orthorhombic PbHfO₃ (Ima2, orthorhombic)
functional: PBE
enthalpy of formation: -2.50 eV per atom

tetragonal RbBrF₄ (I4/mcm, tetragonal)
functional: r²SCAN
enthalpy of formation: -1.74 eV per atom

rock-salt ScAs (Fm-3m)
functional: r²SCAN+rVV10
enthalpy of formation: -1.61 eV per atom
observed: formation enthalpy -268 kJ/mol (298 K, thermochemical tables)

orthorhombic Sr₃Ni (Pnma, orthorhombic)
functional: r²SCAN
enthalpy of formation: 0.00 eV per atom

hexagonal LiEuAs (P6̄m2, hexagonal)
functional: r²SCAN+rVV10
enthalpy of formation: -1.18 eV per atom

orthorhombic YScRu₂Rh₂ (Imm2, orthorhombic)
functional: r²SCAN
enthalpy of formation: -0.54 eV per atom

TlMn2CrO6 (Cmcm)
functional: r²SCAN+rVV10
enthalpy of formation: -1.99 eV per atom

monoclinic Tl₂ZnSe₂S₂ (C2, monoclinic)
functional: optB86b-vdW
enthalpy of formation: -0.29 eV per atom

rhombohedral KCrSe₂ (R3̄m, rhombohedral)
functional: PBE
enthalpy of formation: -0.83 eV per atom

rhombohedral Zr₃Al₄C₆ (R3̄m, rhombohedral)
functional: r²SCAN
enthalpy of formation: -0.58 eV per atom

trigonal AlSiP (P3m1, trigonal)
functional: r²SCAN
enthalpy of formation: -0.44 eV per atom

monoclinic Mo₅O₁₄Cl₂ (Cm, monoclinic)
functional: r²SCAN+rVV10
enthalpy of formation: -1.96 eV per atom

monoclinic InGaAl₂P₃N (Pm, monoclinic)
functional: PBE
enthalpy of formation: -0.41 eV per atom

cubic K₂MnCl₆ (Fm3̄m, cubic)
functional: r²SCAN+U
enthalpy of formation: -1.62 eV per atom

trigonal SBr₂ (P3₁, trigonal)
functional: r²SCAN+D4
enthalpy of formation: 0.08 eV per atom

rhombohedral LuB₂C (R3̄m, rhombohedral)
functional: r²SCAN
enthalpy of formation: -0.53 eV per atom

CuCl (F-43m)
functional: B3LYP
enthalpy of formation: -0.71 eV per atom
observed: formation enthalpy -0.698 eV/atom (zincblende, 298 K)

OsIrB2 (P-6m2)
functional: r²SCAN
enthalpy of formation: -0.22 eV per atom

Cu6CrO8Cl (Fm-3m)
functional: r²SCAN
enthalpy of formation: -1.02 eV per atom

cubic Li₂AlZn (F4̄3m, cubic), superlattice with 1/1 periodicity
functional: r²SCAN
enthalpy of formation: -0.23 eV per atom

K2LaNb5O15 (P4/mbm)
functional: r²SCAN
enthalpy of formation: -3.00 eV per atom

orthorhombic SrLaScO₄ (Cmcm, orthorhombic)
functional: r²SCAN
enthalpy of formation: -3.13 eV per atom

Ba2ZnWO6 (Fm-3m)
functional: HSE06
enthalpy of formation: -2.50 eV per atom

NaBa2CuO4 (I4/mmm)
functional: r²SCAN+rVV10
enthalpy of formation: -2.07 eV per atom